{"formula": "La2GaTe", "sg": "Cmcm", "xc": "DFT-HSE06", "density of states within about 0.2 eV of the Fermi energy [states/eV per atom]": 0.494}
{"formula": "Y₂Rh₃CuGe₄", "sg": "P4̄m2", "xc": "DFT-r2SCAN", "shear modulus G [GPa]": 30.5, "E [GPa]": 85.2, "ν": 0.40, "crystal density [g/cm³]": 7.98, "hydrostatic bulk modulus [GPa]": 137, "A^U": 1.4}
{"formula": "Sc6Ni5Pd", "sg": "Cmmm", "xc": "DFT-r2SCAN", "shear modulus G [GPa]": 47.7, "E [GPa]": 126, "ν": 0.32, "crystal density [g/cm³]": 5.80, "hydrostatic bulk modulus [GPa]": 117, "A^U": 0.00}
{"formula": "CdBeSe₂", "sg": "Pna2₁", "case": "p-type transport", "xc": "r2SCAN with spin–orbit coupling", "maximum power factor divided by relaxation time at 300 K [×10¹⁰ W/(m K² s)]": 5.7, "maximum power factor divided by relaxation time at 600 K [×10¹⁰ W/(m K² s)]": 16, "maximum power factor divided by relaxation time at 900 K [×10¹⁰ W/(m K² s)]": 26}
{"formula": "C₂₀H₁₀N₄O₄", "sg": "Cmce", "xc": "r2SCAN+rVV10", "ΔE_hull [meV atom⁻¹]": 251, "atomisation energy per atom [eV atom⁻¹]": 5.62, "crystal density [g/cm³]": 1.65}
{"formula": "Zn2Ti3O8", "sg": "P4332", "case": "Ti vacancy", "xc": "r2SCAN with HSE06 band edges", "unpaired-spin count for q = +4": 2, "unpaired-spin count for q = +3": 1, "unpaired-spin count for q = +1": 1, "unpaired-spin count for q = 0": 0.00, "unpaired-spin count for q = -1": 1, "unpaired-spin count for q = -4": 0.00}
{"formula": "Ti₂NiPtAl₁₀", "sg": "I4/mmm", "xc": "PET-OMat-S (machine-learned potential)", "VRH shear modulus G [GPa]": 54.77, "Hill-averaged Young's modulus [GPa]": 140.9, "Γ-point frequency of the computational cell's topmost phonon branch [cm-1]": 393.7, "mixing energy relative to TiNiAl₅ and TiPtAl₅ in the P4/mmm structure [meV atom⁻¹]": 2.264, "polycrystalline Poisson's ratio ν (Hill average)": 0.286, "longitudinal sound speed in the polycrystalline material [km/s]": 6.331}
{"formula": "Rb₂KNpF₈", "sg": "I4̄m2", "xc": "DFT-HSE06", "computed electronic band gap [eV]": 3.38}
{"formula": "RbI₃O₈", "sg": "P4̄", "xc": "r2SCAN+rVV10", "mean Bader charge on rubidium atoms [e]": 0.88, "mean Bader charge on iodine atoms [e]": 2.69, "mean Bader charge on oxygen atoms [e]": -1.12}
{"formula": "Ni2Si3", "sg": "P63/mmc", "xc": "DFT-r2SCAN", "minimum Ni–Si interatomic distance [angstrom]": 2.28}
{"formula": "HfWZr₂C₄", "sg": "R3̄m", "xc": "PET-MAD-S 1.6 (machine-learned potential)", "C44 [GPa]": 185.6, "polycrystalline Poisson's ratio ν (Hill average)": 0.224, "longitudinal sound speed in the polycrystalline material [km/s]": 6.620, "v_t (polycrystal) [km/s]": 3.950, "elastic-constant Debye temperature T_D [K]": 566.5}
{"formula": "GdSi₂₃O₄₇F", "sg": "P1", "xc": "DFT-r2SCAN", "remark": "the magnetic order is undecided", "highest magnetic moment on any atom [μB]": 6.76, "saturation magnetic polarisation J_s [T]": 0.09, "ferromagnetic stabilization energy relative to the lowest competing magnetic order [meV per magnetic atom]": 0.0}
{"formula": "PdPt₉(121)", "sg": "P4/m", "xc": "DFT-r2SCAN", "work function Φ [eV]": 5.66}
{"formula": "(NO)(PF₆)", "sg": "P1", "xc": "BSE on r2SCAN", "N K-edge linear dichroism [Mb]": 25.88, "BSE core-exciton binding energy of the first N K-edge peak [eV]": 8.8}
{"formula": "Ra₃Si₆O₉N₄", "sg": "P3", "xc": "r2SCAN with spin–orbit coupling", "VB spin splitting [meV]": 16, "conduction band spin-splitting energy [meV]": 0.00}
{"formula": "SnWO₅", "sg": "C2", "case": "+1% strain applied along the [010] axis", "xc": "M06-2X", "computed E_g^dir [eV]": 7.189}
{"formula": "Ru(0001) deposited on rutile-structured SnO₂(101)", "xc": "r2SCAN+rVV10 with HSE06 band edges", "n-type Schottky barrier height [eV]": 0.226}
{"formula": "Ba₃Er₂Cu₂PtO₁₀", "sg": "C2/m", "xc": "DFT-r2SCAN", "elastic constant C46 [GPa]": -2.1}
{"formula": "K2La2Ti3O10", "sg": "I4/mmm", "xc": "DFT-r2SCAN", "mean Bader charge on potassium atoms [e]": 0.84, "mean Bader charge on lanthanum atoms [e]": 2.18, "mean Bader charge on titanium atoms [e]": 2.30, "mean Bader charge on oxygen atoms [e]": -1.29}
{"formula": "Rb₃Y(AsO₄)₂", "sg": "P3̄m1", "xc": "DFT-r2SCAN", "ΔE_hull [meV atom⁻¹]": 7, "atomisation energy per atom [eV atom⁻¹]": 4.70, "crystal density [g/cm³]": 4.28}
{"formula": "Cd2Si2AsP3", "sg": "C2", "xc": "HSE06 with spin–orbit coupling", "undoped electrical conductivity over relaxation time along the best-conducting direction at 900 K [×10¹⁸ per Ω m s]": 3.8e-05, "intrinsic conductivity per relaxation time σ/τ at 900 K along the second most conductive axis [×10¹⁸ per Ω m s]": 3.6e-05, "undoped electrical conductivity over relaxation time along the third principal axis at 900 K [×10¹⁸ per Ω m s]": 2.8e-05}
{"formula": "perovskite TbMnO₃", "expt.": "electronic permittivity 5.73 (orthorhombic distorted perovskite, single crystal, along c, infrared reflectivity)", "xc": "DFT-HSE06", "high-frequency dielectric constant ε_∞": 4.81}
{"formula": "Bi₂MnRuO₈", "sg": "Cmmm", "xc": "r2SCAN+U", "abs(m_spin) on Mn (SOC) [μB]": 3.57, "abs(m_spin) on Ru (SOC) [μB]": 1.10}
{"formula": "Au(001) on Pd2Si(0001) (Fe2P structure)", "xc": "r2SCAN+rVV10", "work of separation [J/m²]": 2.68, "effective work of adhesion min(W_sep, 2γ_metal) [J/m²]": 2.68, "contact angle (CA) [deg]": 22, "interfacial distance [angstrom]": 1.89}